DFT results

Within r2SCAN+U, BaFeAtO6 in P312 is found to have a formation energy per atom of -1.4 eV per atom.
Cd2Zn4S5Se in R3m was studied in Stillinger-Weber (force field), where its volume per atom equals 22 Å^3/atom.
Within r2SCAN meta-GGA, CaZr2IrO8 in Cmmm is found to have an AFM ordering temperature (TN) of 175 K, a mean-field critical temperature of 290 K, a Weiss temperature of -298 K, a magnon bandwidth W of 60 meV, a highest magnon speed of 31 km/s and a lowest magnon propagation speed of 11 km/s.
Within r2SCAN+U, the thallium indium plutonium chloride TlInPuCl₆ in Pc, monoclinic is found to have a number of electrons in occupied 6s states per Tl atom of 2.0, an occupied Tl 6s band center relative to the valence band maximum of -3.18 eV, a number of electrons in occupied 6p states per Tl atom of 0.6, a number of electrons in occupied 5s states per In atom of 1.9, an occupied In 5s band center relative to the valence band maximum of -1.44 eV and a number of electrons in occupied 5p states per In atom of 0.6.
In2ZrCl5F in I4mm was studied in HSE06 hybrid DFT, where its computed direct band gap equals 3.56 eV and its computed band gap with SOC equals 3.38 eV.
RbIBr in I4/mmm, tetragonal was studied in r2SCAN+rVV10 shifted to the HSE06 gap, where its long-wavelength index of refraction equals 2.05, its high-frequency dielectric constant ε∞ equals 4.22, its 589 nm refractive index equals 2.30, its long-wavelength refractive-index anisotropy equals 1.017, its double refraction for 589 nm light equals 1.512 and its absorption threshold for vertical transitions at α = 1 μm⁻¹ equals 2.96 eV.
Rb2CaHf3O8 in R3m was studied in r2SCAN meta-GGA, where its me* (DOS) equals 0.57 m₀, its effective DOS Nc (T = 300 K) equals 1.1e+19 cm⁻³, its energy distance from the lowest conduction band to the next equals 0.46 eV, its mh* equals 3.5 m₀, its valence-band density-of-states effective mass equals 11 m₀ and its effective density of states in the valence band at 300 K equals 9.5e+20 cm⁻³.
Within revPBE, CdHgSBr in Cmmm, orthorhombic is found to have a computed band gap Eg of 2.0 eV. Experimentally, CdHgSBr (orthorhombic) has a band gap of 2.41 eV.
A (100) slab of Zr₂Pt₂Ga intermetallic in C2/c, monoclinic (8.8 Å film) was studied in DFT-LDA, where its density of states within about 0.2 eV of the Fermi energy equals 0.735 states/eV per atom.
Within r2SCAN meta-GGA, CaNiGa3Ge in I4mm is found to have a K0 of 78 GPa.
Within r2SCAN meta-GGA, AgAu₂Zn₂ intermetallic in C2/m, monoclinic is found to have a bare intraband plasma frequency ħω_p of 8.23 eV, a minimum unscreened ħω_p over polarizations of 7.26 eV, a −ε1/ε2 at 633 nm of 1.6, a solar energy absorption of an opaque layer of 20 %, a T_lum (film thickness 10 nm) of 32 % and a width of the hyperbolic region of 0.00 eV.
MgTi₂Pt₄Zn intermetallic in R3̄m, rhombohedral was studied in MS-PBEl (remark: doubtful: it includes the strain energy of another functional's geometry), where its formation energy per atom equals -0.9 eV per atom.
Within r2SCAN meta-GGA, the tungsten iron silicide WFe₃Si₂ in P4/mmm, tetragonal is found to have a formation energy per atom of -0.1 eV per atom.
the zirconium niobium silicide ZrNbSi in Pnma, orthorhombic was studied in r2SCAN meta-GGA, where its NN Nb–Si separation equals 2.61 Å and its NN Zr–Si separation equals 2.78 Å.
Within r2SCAN meta-GGA, Rb3K2PuO6 in C2/m is found to have an electron mass 4° off the [101̄] direction of 23 m₀, an electron mass 3° off the [101] direction of 28 m₀ and an effective electron mass in the b direction of 50 m₀.
CaSbF₅ in Cc, monoclinic was studied in r2SCAN meta-GGA, where its computed band gap of the nonpolar reference structure equals 4.88 eV.
Within r2SCAN meta-GGA, Li₂V₂O₁₁P₂ in P2₁2₁2, orthorhombic is found to have a computed direct band gap of 2.10 eV.
CdC₂O₄ in P2₁/c, monoclinic was studied in r2SCAN meta-GGA, where its √⟨u_a²⟩ of O at 298 K equals 0.120 Å, its rms vibrational amplitude of O in the b direction at 298 K equals 0.122 Å and its r.m.s. amplitude of thermal vibration of O along the c-axis at T = 298 K equals 0.128 Å.
antiperovskite Ca3NBi in Pm-3m (at 0.5 GPa) was studied in DFT (PBEsol), where its volume per atom equals 23 Å^3/atom. Experiment gives Ca3NBi (Pm-3m) at ambient pressure a volume of 23.36 Å³/atom (diffraction).
Within r2SCAN meta-GGA, Ca₂Cu₃AuGa₄ intermetallic in P4̄m2, tetragonal is found to have a Ca 3d contribution to N(EF) in states per eV per Ca atom of 0.43, a Cu 3d contribution to N(EF) in states per eV per Cu atom of 0.11, an Au 5d contribution to N(EF) in states per eV per Au atom of 0.12, a Ga 4s contribution to N(EF) in states per eV per Ga atom of 0.045 and a Ga 4p contribution to N(EF) in states per eV per Ga atom of 0.56.
Si replacing Al (Si_Al) in orthorhombic Mo₃Al₂O₁₂ was studied in r2SCAN with HSE06 band edges (remark: further charges may be stable), where its emission FWHM at 300 K for hole capture in charge state 0 equals 0.77 eV.
Within r2SCAN meta-GGA, the zirconium carbide Zr₃C in R3̄m, rhombohedral (remark: metallic, and in good metals electrons carry most of the heat) is found to have an electronic heat conductivity λe at 300 K by the Wiedemann–Franz–Lorenz law of 13 W m⁻¹ K⁻¹, a Pugh's ductility index (B/G) of 2.46, a longitudinal sound velocity of 5.30 km/s, a transverse sound velocity of 2.72 km/s, a Debye velocity of 3.05 km/s, a TD of 341 K and a minimum lattice thermal conductivity of 0.84 W m⁻¹ K⁻¹.
Within r2SCAN meta-GGA, the lithium thallium uranium sulfide Li₂Tl₂US₄ in C2/m, monoclinic is found to have an energy above the convex hull of 27 meV atom⁻¹, an E_coh per atom of 4.01 eV per atom, a density ρ of 6.18 g/cm³ and a formation energy E_f calculated with spin–orbit coupling (SOC) of -1.239 eV per atom.
Within r2SCAN meta-GGA, Co₂Ba₂Ge₂C in P1̄, triclinic is found to have a Bader volume averaged over Ba sites of 27.5 Å^3, a Bader volume averaged over Co sites of 15.6 Å^3, a Bader volume averaged over Ge sites of 25.6 Å^3 and a Bader volume averaged over C sites of 14.2 Å^3.
Within r2SCAN+rVV10, the tin sulfide Sn₃S₄ in C2/m, monoclinic (at 300 K) is found to have a median free path of the heat carriers of 6.4 nm, a median group speed of heat-conducting phonon modes of 1.9 km/s and a thermal-conductivity-weighted median phonon lifetime of 3.7 ps.
Within r2SCAN meta-GGA, V_Rh-mediated Si_Rh diffusion in fcc Rh is found to have a 3D migration barrier of 1.15 eV, a highest saddle-point energy for solute jumps of 0.43 eV, a diffusional activation energy of 2.86 eV, a vacancy formation energy (Evf) of 1.81 eV and a vacancy–solute binding energy (positive values indicate attraction) of 0.09 eV.
The (001) surface of AlSbAs2 in Pnma was studied in r2SCAN+rVV10, where its surface energy γ equals 0.3 J m⁻².
Within r2SCAN+rVV10 with HSE06 band edges, the Fm3̄m CaO(100)/R3̄m KBiS₂(112̄0) heterointerface is found to have a VBM of the film relative to the substrate of -0.22 eV.
Within r2SCAN+rVV10, ordered CsBr₀.₂₅Cl₀.₇₅ in Cmmm, orthorhombic is found to have an E(VB) − E(VB−1) of 0.00 eV.
Sr3Ni4Ga2 in C2/m was studied in r2SCAN meta-GGA, where its ε2 at 0.5 eV excluding the intraband (Drude) term equals 62, its ε2 at 0.75 eV excluding the intraband (Drude) term equals 39, its ε2 at 1 eV excluding the intraband (Drude) term equals 27, its ε2 at 1.25 eV excluding the intraband (Drude) term equals 19, its ε2 at 1.5 eV excluding the intraband (Drude) term equals 15 and its ε2 at 2 eV excluding the intraband (Drude) term equals 12.
Within r2SCAN meta-GGA, CaSr₂TeO₆ in Fm3̄m, cubic is found to have a number of electrons in occupied 5s states per Te atom of 0.6, an occupied Te 5s band center relative to the valence band maximum of -8.65 eV, a number of electrons in occupied 5p states per Te atom of 1.2, an occupied Te 5p band center relative to the valence band maximum of -4.85 eV, a number of electrons in occupied 2p states per O atom of 5.2 and an occupied O 2p band center relative to the valence band maximum of -1.98 eV.
Ta₂Nb₆V intermetallic in P1̄, triclinic was studied in r2SCAN meta-GGA, where its Bader volume averaged over Ta sites equals 18.8 Å^3, its Bader volume averaged over Nb sites equals 17.8 Å^3 and its Bader volume averaged over V sites equals 14.4 Å^3.